Laboratory data

compound	unit cell volume (experimental) [Å³]
Ag3SI (R3, hexagonal axes, 15 atoms per cell, diffraction)	349.1
RbFeF3 (Pm-3m, Z = 1)	72.72
Pr2ReO5 (tetragonal, eclipsed Re2O8 dimers, I4/m, Z = 4, single crystal, 300 K, single-crystal XRD)	462.3
TlTaSe3 (Pnma, Z = 4)	510